crystal  symmetry  case  theory  remark  result  measured
TaCoAs  Pnma, orthorhombic  -  DFT-r2SCAN  -  average volume per atom 13.8 Å³/atom  -
CNSCl  P2₁, monoclinic  -  r²SCAN+D4  -  volumetric mass density 1.84 g/cc; energy above the lowest-energy combination of other phases 456 meV per atom  -
monoclinic AlNbO₄  -  -  DFT-PBE  doubtful  hole effective mass (harmonic mean over directions) 2.946 m_e  -
half-Heusler LiZnAs  -  (001)-plane biaxial strain: -3%  HSE06@PBE  -  calculated lowest direct band-gap energy E_dir 1.686 eV  unstrained LiZnAs (F-43m): band gap 1.51 eV (300 K, optical absorption edge)
GeSiN2O  Cc  -1% uniaxial strain along [010]  DFT-PBEsol  doubtful  hole effective mass (harmonic mean over directions) 1.991 m_e  -
FeB-type TiSi  Pnma  -  the RPA on formation and cohesion (on PBEsol's orbitals)  from hcp Ti  RPA-calculated E_form -0.71 eV/atom  formation enthalpy -143 kJ/mol (mass spectrometry)
SrB₈O₇N₄  C2, monoclinic  -  DFT-r2SCAN  -  B0 82 GPa  -
SnWO5  Pmc21  -  DFT-r2SCAN  -  static relative permittivity 8.1  -